DFT results

r2SCAN+U run on Li₂CrO₂F (P3̄m1) finished: maximum magnetic moment on an individual atom = 2.41 μB, magnetisation μ_0M = 0.00 T, E(lowest non-FM order) − E(FM) = -53 meV per magnetic atom
DFT-PBEsol run on antifluorite Mg₂Si, +2.4% strain applied along the [111] axis (remark: without LO-TO splitting) finished: ω_max(Γ) = 284 cm⁻¹; vs experiment: unstrained Mg2Si (Fm-3m): highest zone-centre phonon 267 cm⁻¹ (at 300 K)
DFT (r2SCAN) run on Fe₂RuIr (I4/mmm) finished: computed electronic band gap = 0.00 eV
DFT-PBEsol run on Si₂GeSn (Pmm2), (001)-plane biaxial strain: +1.5% finished: lattice parameter along the a axis = 4.112 Å, cell parameter along the b axis = 4.136 Å, lattice constant c = 5.707 Å, D_calc = 4.235 g/cm³, avg. NN distance r_NN = 2.462 Å, minimum distance from Ge to its nearest neighbors = 2.447 Å
DFT (r2SCAN) run on Rb₂CoMnO₄ (I4̄) finished: magnetic moment = 0.00 μB per atom
PBEsol on HSE06 bands+SOC run on hexagonal Li3P (P63/mmc), +2% biaxial strain in the (11-20) plane finished: 300 K electron mobility averaged over x, y and z = 219.4 cm2/V·s, average in-plane electron mobility at 300 K (strain plane) = 226.1 cm2/V·s, μ_n (300 K, normal to strain plane) = 206.0 cm2/V·s, μ_h (300 K, directional average) = 57.88 cm2/V·s, μ_h (strain-plane average, 300 K) = 30.68 cm2/V·s, hole mobility perpendicular to the strained plane at 300 K = 112.3 cm2/V·s
r2SCAN, of the electrons alone, at long wavelengths run on La5As2O10(N3) (C2/m) finished: birefringence = 0.092, index of refraction = 2.023
r2SCAN+rVV10 run on Mn₂Be₄As₂Te₃ (I4̄m2) finished: D_calc = 5.06 g/cm³, energy above the lowest-energy combination of other phases = 52 meV/atom, cohesion energy = 3.65 eV atom⁻¹